With r²SCAN, we obtain for Mg on the Pt site (Mg_Pt) in A15 Ti3Pt (1 of 8 replaced) a lattice constant a of 5.049 Å, a mean distance from the doped site to its 12 nearest neighbours of 2.909 Å and a change in volume per atom of 1.595 %.
With r²SCAN with HSE06 band edges, we obtain for P on the As site (P_As) in B2AsP (No. 115) (growth conditions giving the lowest defect formation energy) a formation energy with Fermi level in mid gap of -0.08 eV.
Calculations on ordered Rb0.5Cs0.5ZnP (No. 164) with GGA-PBEsol yield a volume of 26.4 Å³ per atom.
With PBEsol+DMFT, we obtain for ordered W0.5Mo0.5VSe4 (No. 8) a largest lasting moment of a d shell in the paramagnet of 0.392 μB, a largest instantaneous moment of a d shell of 1.826 μB and a mass enhancement of the quasiparticles of 1.336.
Calculations on Zr2IrP (No. 11) with r²SCAN yield an interband ε2 (0.5 eV) of 65, an interband ε2 (0.75 eV) of 35, an interband ε2 (1 eV) of 21, an interband ε2 (1.25 eV) of 21, an interband ε2 (1.5 eV) of 23 and an interband ε2 (2 eV) of 17.
With PET-OMat-S+D3(BJ) (machine-learned potential), we obtain for C16H11BrO (No. 14) a volume of 10.2 Å³ per atom. Measurements on it find a volume of 10.64 Å³/atom (153 K, diffraction).
Calculations on CaAu4Sn5 (No. 71) with r²SCAN yield an absorption of a small sphere in water (400 to 700 nm) of 18 μm²/μm³ and an absorption of a small sphere in water (700 to 1350 nm) of 4.5 μm²/μm³.
Calculations on Tl3Dy2SbTe6 (C2/m) with HSE (remark: 4f levels left out) yield a calculated least direct gap of 1.26 eV.
With GGA-PBEsol, we obtain for ScBiGa2O6 (P-3) (on the lattice of YScGa2O6) a hole mass (harmonic mean over directions) of 1.699 m_e.
Calculations on Ta4V2C3As3 (C2/c) with r²SCAN yield a states at the Fermi level of 0.45 per eV per atom.
With r²SCAN, we obtain for Pd6AuIn2 (No. 12) a field gradient Vzz (In) of -0.46 ×10²¹ V/m², a field gradient's asymmetry (In) of 0.50, a quadrupole coupling size (In) of 8.57 MHz and a highest NQR line (In) of 1.40 MHz.
Calculations on Na2TlMoF6 (No. 14) with r²SCAN+U yield a hole mass (along a) of 2.9 m_e, a hole mass (along b) of 3.5 m_e and a hole mass (normal to the ab plane) of 44 m_e.
With r²SCAN, we obtain for a (10-10)-oriented HfSn2 surface (No. 180) a surface energy of 1.20 J/m².
Calculations on Mn2NbS6 (C2/m) with r²SCAN yield a density of 3.67 g/cm³, an energy above competing phases of 53 meV/atom, a cohesive energy of 4.28 eV/atom and a states at Fermi level of 0.31 per eV per atom.
Calculations on a neutral missing Se atom (v_Se) (site 4 of 4) in ordered Hf0.8Zr0.2S1.2Se0.8 (No. 156) (45-atom cell, μi = μi(pure element)) with PET-MAD-S 1.6 (machine-learned potential) (remark: doubtful: it includes the strain energy of another functional's geometry) yield a formation energy of 3.38 eV.
Calculations on P2O5 (No. 15) with PBE0 yield a formation energy of -1.98 eV per atom. In the lab, P2O5 (hexagonal, R3c) shows a formation enthalpy of -2.2091 eV/atom (single crystal, 298.15 K, relative to white phosphorus).